Calculated properties

r2SCAN+rVV10 predicts that NpCeTl2Se4 (#10) has a shortest Np–Se distance of 2.94 Å, a shortest Ce–Se distance of 2.97 Å and a shortest Tl–Se distance of 3.30 Å.

r²SCAN predicts that Fe3Mo2Ge (#166) (remark: metallic, and in good metals electrons carry most of the heat) has a K/μ of 1.85, a P-wave velocity VP of 6.25 km/s, a shear-wave speed cs of 3.50 km/s, a mean sound velocity vm of 3.90 km/s, a Debye temp. of 491 K and a minimum phonon thermal conductivity of 1.3 W/m-K.

r²SCAN gives the neutral scandium vacancy in ScBaAsO5 (#15) (32-atom supercell) (remark: doubtful: the cell isn't fully relaxed) a cell spin magnetic moment of 3 Bohr magnetons and a maximum atom-resolved spin moment of 0.808 Bohr magnetons.

r²SCAN predicts that the (110) surface of Hg27OS26 (F-43m) has a surface ionization energy of 5.77 eV.

r2SCAN+SOC predicts that BiSe2 (#12) (remark: The undoped crystal's own electrons and holes change the coefficient by 10 μV/K or more up to 10¹⁸ per cm³ at 600 K and up to 10¹⁹ at 900 K, and the second set's often at heavier doping and lower temperature too. Those values hang on the gap, and on giving electrons and holes the same relaxation time. r2SCAN usually makes a gap too narrow. HSE06 gives these bands a gap of 0.70 eV) has an intrinsic Seebeck coefficient along the direction of highest electrical conductivity at 300 K of -227 μV K⁻¹, an intrinsic Seebeck coefficient along the direction of highest electrical conductivity at 600 K of -107 μV K⁻¹, an intrinsic Seebeck coefficient along the direction of highest electrical conductivity at 900 K of -54 μV K⁻¹, a Seebeck coeff. (intrinsic, 2nd most conductive direction, 300 K) of 258 μV K⁻¹, a Seebeck coeff. (intrinsic, 2nd most conductive direction, 600 K) of 226 μV K⁻¹ and a Seebeck coeff. (intrinsic, 2nd most conductive direction, 900 K) of 189 μV K⁻¹.

r²SCAN gives Ga2CaSe4 (#111) a volume of 29.0 Å3/atom. Experiment gives Ga2CaSe4 (Fddd) a volume of 25.00 Å³/atom (diffraction).

PET-OMat-S (machine-learned potential) gives iridium substituting for hafnium in rock-salt HfC (on 1 of 16 sublattice sites) an energy of substitution of 4.12 eV.

HSE06 gives ordered Ba0.75Sr0.25S(001) (#123) (BaS termination above BaS and SrS, from the bulk band edges) a surface electron affinity χ of 1.81 eV.

PBEsol+DMFT at 600 K, paramagnetic gives Nb4CaO6 (#123) a ratio of the DMFT effective mass to the band mass of 1.13, an electronic specific heat coefficient γ per formula unit from dynamical mean-field theory of 8.4 mJ/(mol K²), a DMFT instantaneous local magnetic moment of 1.54 Bohr magnetons, a local magnetic moment at long times in dynamical mean-field theory of 0.14 Bohr magnetons and a band gap of the paramagnetic state from DMFT of 0.0 eV.

r2SCAN+rVV10 gives CaPbMnSe3 (Cmcm) an occupied Se 4p band center relative to the valence band maximum of -2.01 eV.

r²SCAN gives AlAgS2 (#115) an enthalpy of formation of -0.89 eV atom⁻¹.

LC-ωPBE predicts that Tl3AsS4 (Pnma) (on the r2SCAN+rVV10 structure) has a calculated smallest direct gap of 6.65 eV. Experimentally, Tl3AsS4 (Pnma) has a band gap of 1.8 eV.

r²SCAN gives CaN6 (#70) (T/K = 300) a CV of 2.10 MJ/(m³ K).

HSE12+SOC predicts that ordered Cd0.6Zn0.4Se0.4Te0.6 (#44) has a calculated direct gap Eg,dir of 1.495 eV and a harmonic mean of the directional hole effective masses of 0.238 mₑ.

HSE06 predicts that In7P4As2Sb (#160) has a calculated energy band gap of 0.00 eV.

r²SCAN gives SnBi2Ag3Se6 (#12) a plasma frequency ωp of 2.62 eV, a Fermi velocity vF (rms) of 5.82 ×10⁵ m/s, a figure of merit ρ0λ of 42.3 ×10⁻¹⁶ Ω m², a lowest free-carrier plasma energy of 2.34 eV, an ωp,max of 2.92 eV and a ρλ along the most favorable axis of 34.5 ×10⁻¹⁶ Ω m².

r²SCAN predicts that RhRuScY (#216) has a ħω_p (intraband, unscreened) of 5.84 eV, a lowest plasmon energy of 11.63 eV, a plasmonic figure of merit −ε′/ε″ at 633 nm of 0.40, a solar absorptance αs (opaque) of 41 %, a luminous transmittance of a 10 nm thick film of 41 % and a mean ε2 over 800–2500 nm (interband only, no Drude term) of 33.

r²SCAN predicts that ZnAgSr2 (#225) has a volume of 29.5 Å3/atom.

r2SCAN+rVV10 gives ordered ZnTe0.75Se0.25 (#215) (T/K = 300) a κL of 13 W/m-K, a phonon thermal conductivity of the isotopically pure crystal of 14 W/m-K, a κL at 100 nm grain size of 5.6 W/m-K, a thermal diffusivity due to phonons of 9.0 mm²/s, a CV of 1.49 MJ/(m³ K) and a heat-capacity-weighted anharmonic linewidth (% of frequency) of 1.0.

r²SCAN predicts that MgHf2Cu2 (P4/mbm) has a volume of 17.5 Å3/atom.

r²SCAN gives Li6NBr3 (#73) a 44 component of the elastic stiffness tensor in Voigt notation of 15.8 GPa, a 55 component of the elastic stiffness tensor in Voigt notation of 17.2 GPa and a 66 component of the elastic stiffness tensor in Voigt notation of 17.2 GPa.

r²SCAN gives CaYO4B (#62) a maximum acousto-optical figure of merit n⁶p²/(ρv³) for longitudinal sound waves of 0.87 10⁻¹⁵ s³/kg, a maximum n⁷p²/(ρv) for Brillouin scattering of 75.1 10⁻⁹ m² s/kg, a mean refractive index change per unit pressure of 2.82 10⁻³ per GPa and a largest stress-optical coefficient of 5.87 per TPa.

HSE06 gives UCaCsCl6 (#163) a calculated energy band gap of 3.40 eV.

r²SCAN gives SrCo3B (Imma) a bulk modulus of 93 GPa.